tetragonal TiFe₄Be₈ (No. 139); r2SCAN; maximum local moment m_max: 2.32 Bohr magnetons; magnetization: 0.73 T; magnitude of the spin polarization at the Fermi level: 1 %; energy advantage of parallel spin alignment over the best alternative arrangement: 39 meV per magnetic atom
monoclinic YSc₃O₆ (No. 11), Mg_Y defect; DD-RSH-CAM; (0/+) CTL above the VBM: 1.47 eV; donor ionization energy (0/+): 3.95 eV; acceptor ionization energy (-/0): 1.49 eV; (-/0) CTL below the CBM: 3.93 eV
Cs2O2 (Immm), Cs vacancy; r2SCAN+rVV10 with HSE06 band edges (remark: further charges may be stable); acceptor ionization energy (-/0): 1.28 eV; (-/0) CTL below the CBM: 1.94 eV
CaBe2Ge2-type BaPt₂As₂, u: 8.5, j: 0.93, double counting: fixed, bands: r2scan, kelvin: 600; r2SCAN+DMFT at 600 K with U = 8.5 eV, J = 0.93 eV and a fixed double counting, paramagnetic; DMFT-calculated electronic gap of the paramagnet: 0.0 eV; DMFT mass enhancement: 1.08; Sommerfeld constant per formula unit calculated within DMFT: 6.9 mJ/(mol K²); largest long-lived local moment along one axis in paramagnetic DMFT: 0.05 Bohr magnetons; largest DMFT instantaneous local moment m_inst along the spin quantisation axis: 0.92 Bohr magnetons
tetragonal Cs₃Mn₂Cl₂F₅ (No. 139); HSE06; calculated band gap: 5.81 eV
SrGeN2 (I-42d); r2SCAN; ordinary refractive index: 2.332; refractive index nc (E ∥ c): 2.222
orthorhombic Pd₆Au₅As (No. 71); r2SCAN; As 4p electron count per atom (filled states): 3.3; barycentre of the filled part of the As 4p band referenced to the Fermi energy: -5.14 eV
monoclinic BaWN₃ (No. 14); r2SCAN; avg. Bader charge (Ba): 1.52 e; avg. Bader charge (W): 2.33 e; avg. Bader charge (N): -1.28 e
C-type lutetium pyrosilicate; B3PW91; calculated band gap: 6.79 eV [measured: optical gap = 7.15 eV (10 K, exciton peak in synchrotron VUV luminescence excitation)]
FeSnWO6 (C2/c); r2SCAN+U; B/G ratio: 2.06; longitudinal acoustic velocity: 6.55 km/s; shear wave velocity: 3.56 km/s; Debye sound velocity vD: 3.97 km/s; ΘD: 527 K; glass limit of κ_lat: 1.5 W/(m·K)
orthorhombic VRu₃ (No. 25); r2SCAN; E_form: -0.10 eV/atom
orthorhombic Co₃Ga₂Ge (No. 65); r2SCAN (remark: metallic, and in good metals electrons carry most of the heat); electronic contribution to the thermal conductivity (WF law, PBEsol, 300 K): 67 W/(m·K); B/G ratio: 2.35; longitudinal acoustic velocity: 5.63 km/s; shear wave velocity: 2.93 km/s; Debye sound velocity vD: 3.28 km/s; ΘD: 430 K; glass limit of κ_lat: 1.2 W/(m·K)